{"formula": "CrK2S2", "sg": "Ibam", "xc": "r²SCAN+rVV10", "decomposition energy (negative if stable) [meV atom⁻¹]": 49}
{"formula": "TaSiC2", "sg": "P3m1", "xc": "LDA", "DOS near E_F (about ±0.2 eV) [states/eV per atom]": 0.498, "average Fermi velocity [10⁵ m/s]": 3.316}
{"formula": "layered CoLiO2", "sg": "R-3m", "xc": "PBEsol", "V/N [Å3/atom]": 7.9, "observed": "volume = 8.06 Å³/atom (diffraction)"}
{"formula": "Ni2In-type BaF2", "xc": "PBE0", "calculated E_gap [eV]": 8.93, "observed": "BaF2 (fluorite, Fm-3m): band gap = 10.59 eV (low temperature)"}